Computed values

Q: What does r2SCAN+U+rVV10 give for the nickel manganese chloride NiMnCl4 (P2/m, No. 10)?
A: The net magnetization is 0.00 Bohr magnetons per atom.

Q: What does r2SCAN+rVV10 give for Na5NpSe6 (C2/m)?
A: The spin polarisation at the Fermi level is 100 %.

Task: estimate the DFT-r2SCAN result for Sr3LaRh8 (R3m).
Answer: mean Bader basin volume V_Bader of Sr 16.4 Å^3, mean Bader basin volume V_Bader of La 20.0 Å^3 and mean Bader basin volume V_Bader of Rh 19.7 Å^3

Task: estimate the AMSET without the carriers' screening of phonons (r2SCAN's bands fitted to HSE06's, with spin-orbit coupling) result for MgTe8 (C2) (temperature: 600, bands: hse06, carriers: holes, doping: 19).
Answer: AMSET-calculated hole mobility μ_h at 600 K 27 cm2/V·s, second-best-axis μ_p at 600 K computed with AMSET 28 cm2/V·s, polar optical phonon (POP) fraction of intrinsic hole scattering at 600 K 76 %, Fröhlich scattering rate for holes in the pristine material at 600 K 85.1 per ps, AMSET carrier mobility at a p-type doping level of 10¹⁹ cm⁻³ and T = 600 K 25 cm2/V·s and AMSET-predicted p-type electrical conductivity at a carrier density of 10¹⁹ cm⁻³ and T = 600 K 40 S/cm

Q: What does DFT-HSE06 give for Ac2Te2S (Cmc21)?
A: The calculated direct gap E_g^dir is 2.08 eV, the calculated band gap with SOC is 1.90 eV and the calculated smallest direct gap including spin–orbit coupling (SOC) is 1.96 eV.

Q: What does DFT-r2SCAN give for the Mg–Sn exchange defect in C15b Laves phase MgCu4Sn (charge: 0)?
A: The energy required to interchange two atoms on nearby lattice sites is 1.02 eV.

Task: estimate the r2SCAN+rVV10 result for the sodium cadmium chloride NaCd2Cl5 (Cmcm, No. 63).
Answer: energy above hull (E_hull) 60 meV/atom, cohesive energy (E_coh) 2.84 eV atom⁻¹ and mass per unit volume 3.29 g cm⁻³

Q: What does r2SCAN+rVV10 give for C16H14 (C2/c, No. 15)?
A: The volume is 7.9 Å3/atom.
In experiments on C16H14 (C2/c), the volume is 8.54 Å³/atom (223 K, diffraction).